Cu6Al19Se32 (space group P-42m) / DFT (r2SCAN) (remark: the magnetic order is undecided) / net magnetization: 0.0 μB per atom
monoclinic ReO2 (space group P21/c) / DFT (r2SCAN) / net magnetization: 0.0 μB per atom
NaLiHgSiS4 (space group I-4) / r2SCAN+rVV10 / net magnetization: 0.0 μB per atom
FePdBr7 (space group Pc) / r2SCAN+U+rVV10 / net magnetization: 0.0 μB per atom
Ba3NiNb2O9 (space group P63/mmc) / DFT (PBEsol) / net magnetization: 0.0 μB per atom; vs lab value: Ba3NiNb2O9 (P-3m1): saturation moment per atom = 0.1467 μB (polycrystal, in a saturating field, 1.4 K, high-field DC magnetization)
Mn3PaO6 (space group P1) / r2SCAN+U / net magnetization: 0.0 μB per atom
La2Ni2O5 (space group C2/c) / r2SCAN+U / net magnetization: 0.0 μB per atom
VCl3 (space group C2/m) / DFT-LDA / net magnetization: 0.5 μB per atom
CrVO4-type AlPO4 / DFT (r2SCAN) / net magnetization: 0.0 μB per atom
FeBi2 (space group I4/mcm) / DFT (r2SCAN) / net magnetization: 0.0 μB per atom
Mn2Pd8P (space group Immm) / DFT (r2SCAN) / net magnetization: 0.0 μB per atom
Y3InO6 (space group Pnnm) / DFT (r2SCAN) / net magnetization: 0.0 μB per atom